[experimental] C9H7N5 (P-1, Z = 2, 293 K, diffraction): volume of the conventional unit cell = 448.6 Å³, or 10.68 Å³ per atom